We ran r²SCAN on Sr2RhPt3Ge4 in P-4m2 and found that its magnetisation μ_0M is 0.017 T and its spin polarization at the Fermi level is 12 %.
We ran r²SCAN on RhIn2Sn in Cmcm and found that its width of the hyperbolic region is 0.00 eV and its ⟨ε_2^inter⟩ (800–2500 nm) is 48.
When SrLaCu10 in Pmmm is calculated with r²SCAN, the shortest Cu–Cu distance is 2.50 angstrom, the NN La–Cu separation is 2.98 angstrom and the NN Sr–Cu separation is 3.00 angstrom.
When Si2ON2 in Cmc21 is calculated with HSE06, the computed VBM–CBM gap is 6.6 eV.
When BaAuInGe2 in I4mm (lattice fixed to that of BaAuAlGe2) is calculated with HSE06, the density of electronic states g(E) within roughly 0.2 eV on either side of the Fermi level is 0.270 states/eV per atom.
When triiron nitride (Fe3N) in P6322 is calculated with r²SCAN (remark: doubtful), the volume is 10 Å3/atom. When it is measured, the volume is 10.58 Å³/atom (diffraction).
When Sr6Cr9O2S22 in R-3 (T = 600 K) is calculated with r²SCAN, the size of cubic forces relative to harmonic forces in per cent for classical thermal motion is 27, the percentage contribution of four-phonon processes to the scattering of heat-carrying phonons is 19 and the coherence contribution to lattice thermal conductivity in percent is 50.
We ran HSE06 on a disordered solid solution of Y6W0.75Te0.25O12 in R-3 and found that its computed VBM–CBM gap is 4.6 eV.
We ran r²SCAN on Sc6CO2N3 in C2/m and found that its width of the hyperbolic region is 0.00 eV and its ⟨ε_2^inter⟩ (800–2500 nm) is 1.1.
When Ca4ZnAl3 in Pmm2 is calculated with r²SCAN, the ΔH_f is -0.3 eV atom⁻¹.
We ran r²SCAN on K3Hg4 in Immm and found that its density of states at the Fermi level with spin-orbit coupling is 0.43 per eV per atom.
We ran HSE06 on Na4PoS in I41/amd and found that its computed VBM–CBM gap is 2.4 eV.
When C5H4BrCl2CuN in C2/c is calculated with r2SCAN+rVV10, the E_hull is 272 meV per atom, the cohesive energy E_c is 4.51 eV atom⁻¹ and the density is 2.36 g/cc.
When RhSeF in C2/m (T = 600 K) is calculated with r2SCAN+rVV10, the lattice heat conductivity is 7.4 W/m·K, the phonon thermal conductivity of the isotopically pure crystal is 7.5 W/m·K, the lattice thermal conductivity κ_L for 100 nm grains is 5.8 W/m·K, the lattice heat diffusivity is 3.1 mm²/s, the isochoric heat capacity Cv is 2.41 MJ/(m³ K) and the heat-capacity-weighted anharmonic linewidth-to-frequency ratio in percent is 2.6.
When La4Ru2Zn3 in C2/m is calculated with r²SCAN, the electronic density of states at the Fermi level N(E_F) is 0.71 per eV per atom.
When MnSn2Br6 in C2/m is calculated with r2SCAN+U+rVV10 shifted to the HSE06 gap, the direct absorption edge (α = 1 μm⁻¹) is 3.33 eV, the computed absorption threshold measured from the band-gap energy is 0.07 eV, the direct absorption edge (α = 10 μm⁻¹) is 3.92 eV, the direct optical absorption coefficient α at λ = 589 nm is 0.00 per μm and the maximum theoretical PV efficiency for a 0.5-micrometer-thick absorber (direct absorption only) is 2.0 %.